Within DFT (PBEsol), NiPdSr₄ [Pmc2₁, No. 26] (wavelength: 633, thickness: 10) is found to have a yellowness b* of 6, a chroma C* of 6, a share of sunlight that a flat surface absorbs of 43 %, a transmittance of daylight through a film 10 nm thick of 44 %, a width of the hyperbolic range of photon energy of 0.00 eV and a contrast of the reflectance between polarisations at 633 nm of 8 points.
AlBaCaNbO₆ [F4̄3m, No. 216] was studied in r2SCAN meta-GGA, where its density equals 5.44 g/cm³ and its cohesive energy equals 6.33 eV/atom.
CaI₃NZr [P2₁/c, No. 14] was studied in r2SCAN+rVV10 (remark: or more), where its electron mass in the heaviest direction equals 50 mₑ and its hole mass in the heaviest direction equals 50 mₑ.
Within DFT (PBEsol), α-H₂Mg [P4₂/mnm, No. 136] (external pressure of 2.5 GPa) is found to have a bulk modulus of 60 GPa. As measured, H2Mg (TiO2 type, P42/mnm) at ambient pressure has a bulk modulus of 45 GPa.
InNa₂Sn [P3̄m1, No. 164] was studied in r2SCAN+rVV10, where its density equals 4.31 g/cm³, its energy above competing phases equals 7 meV/atom, its cohesive energy equals 2.35 eV/atom and its states at Fermi level equals 0.10 per eV per atom.
Within a calculation of effective masses (r2SCAN on HSE06's structure, without spin-orbit coupling), Lu₂O₂S [P3̄m1, No. 164] is found to have a hole mass in the lightest direction of 0.69 mₑ, a hole mass in the heaviest direction of 7.42 mₑ, a holes' distance to the next band at their edge of 0.00 eV, a least vertical distance from the electrons' band to the next, near its edge, in r2SCAN of 1.50 eV and a holes' least distance to the next band, among the states near their edge of 0.00 eV.
GaPt₂Sb [P6̄m2, No. 187] was studied in r2SCAN meta-GGA, where its energy of formation equals -0.6 eV per atom.
ScSe [P6₃/mmc, No. 194] was studied in r2SCAN meta-GGA, where its density equals 4.98 g/cm³, its energy above competing phases equals 26 meV/atom, its cohesive energy equals 5.09 eV/atom and its states at Fermi level equals 0.58 per eV per atom.
hcp Mg [P6₃/mmc, No. 194] was studied in DFT-LDA, where its density of states within about 0.2 eV of the Fermi level equals 0.357 states/eV per atom and its mean Fermi velocity equals 10.76 10⁵ m/s.
C₂Cl₆ [C2/m, No. 12] was studied in r2SCAN+rVV10, where its density equals 2.26 g/cm³, its energy above competing phases equals -6 meV/atom and its cohesive energy equals 3.21 eV/atom.
B₂BeMgO₅ [P2₁/c, No. 14] was studied in r2SCAN meta-GGA, where its volume equals 9 Å³ per atom.
NaTl-type GaLi was studied in BLYP, where its volume equals 16 Å³ per atom. When it is measured, the volume is 14.54 Å³/atom (diffraction).
Within DFT (PBEsol), Al₆TiW [P4/mmm, No. 123] is found to have a density of states within about 0.2 eV of the Fermi level of 0.349 states/eV per atom, a shear modulus (Hill average) of 97.50 GPa, a Young's modulus (Hill average) of 234.8 GPa, an elastic constant C11 of 222.9 GPa, an elastic constant C12 of 121.3 GPa and an elastic constant C13 of 56.17 GPa.
Within VASP (PBEsol), GaP with 20% AlP, doped with 10^17.72 cm⁻³ Be, grown at 1000 °C with anion share 0.45 and 10^−1 bar of hydrogen, annealed at 550 °C is found to have a log10 of the holes per cm³ of 17.65, an acceptor level of 0.0476 eV, a log10 of the compensating charge per cm³ of 13.06 and a supersaturation of -1.13 eV.
Within DFT (PBE), Al₂CuNi [P4/mmm, No. 123] is found to have a lattice constant a of 2.936 Å, a lattice constant c of 5.899 Å, a density of 5.752 g/cm³, a mean distance to the nearest neighbour of 2.527 Å and a shortest distance between two atoms of 2.507 Å.
Within PET-OMat-S (machine-learned potential), BrKO₃ [R3m, No. 160] is found to have a volume of 19 Å³ per atom. Measurements on it find a volume of 16.95 Å³/atom (diffraction).
Ru2GeHf [P4/mmm] was studied in r2SCAN meta-GGA (remark: doubtful), where its density of states within about 0.2 eV of the Fermi level equals 0.280 states/eV per atom.
F₅H₃Si₂ [R3m, No. 160] was studied in r2SCAN+D4, where its density equals 1.74 g/cm³ and its energy above competing phases equals 29 meV/atom.
Mg₂O₆ScTa [R32, No. 155] was studied in r2SCAN+rVV10, where its volume equals 11 Å³ per atom.
otavite (CdCO3) [R-3c] was studied in DFT (PBEsol), where its mean lattice thermal conductivity at 300 K equals 4.362 W/(m K), its lattice thermal conductivity across the c axis at 300 K equals 4.511 W/(m K), its lattice thermal conductivity along the c axis at 300 K equals 4.063 W/(m K) and its mean lattice thermal conductivity at 300 K with a single isotope of each element equals 4.402 W/(m K).
Ba₃N₃O₂Re [C2/m, No. 12] was studied in r2SCAN meta-GGA, where its net moment equals 0.0 μB per atom.
A neutral Al vacancy in InAlO3 [R32] (40-atom cell) was studied in PBEsol+D3, where its theoretical widest gap near the Fermi level equals 2.110 eV and its theoretical gap between filled and empty levels equals 0.000 eV.
B2 AlIr [Pm3̄m, No. 221] was studied in DFT (PBEsol), where its energy of formation equals -0.9 eV per atom. Measurements on it find a formation enthalpy of -185 kJ/mol (by direct synthesis calorimetry).
gamma-MoC [P-6m2] was studied in PET-OMAD-S (machine-learned potential), where its volume equals 10 Å³ per atom.
CrLuSe₃ [Pnma, No. 62] was studied in r2SCAN+rVV10, where its density equals 7.38 g/cm³, its energy above competing phases equals 82 meV/atom and its cohesive energy equals 4.67 eV/atom.
Within r2SCAN meta-GGA, low-temperature GaLiO₆Si₂ clinopyroxene is found to have an electronic permittivity by r2SCAN of 2.93.
Within r2SCAN meta-GGA, α-Zn3P2 [P42/nmc] is found to have a density of 4.69 g/cm³, an energy above competing phases of -73 meV/atom and a cohesive energy of 2.51 eV/atom. In experiments on Zn3P2 (P42/nmc), the density is 4.54 g/cm³ (tetragonal, X-ray).
MnTi [Pm3̄m, No. 221] was studied in r2SCAN meta-GGA, where its density equals 6.14 g/cm³, its cohesive energy equals 4.08 eV/atom and its states at Fermi level equals 0.868 per eV per atom.
rock-salt FK was studied in DFT (PBEsol), where its bulk modulus equals 34 GPa. Experimentally, it has a bulk modulus of 30.5 GPa.
white tin (Sn) was studied in DFT (PBEsol), where its lowest optical phonon at the zone centre (negative if imaginary) equals 42.48 cm⁻¹.
Li7CuF9 [P1] was studied in r2SCAN meta-GGA, where its theoretical least direct gap equals 1.74 eV.
Within r2SCAN meta-GGA, H₃LiPd [P6/mmm, No. 191] is found to have a net moment of 0.0 μB per atom.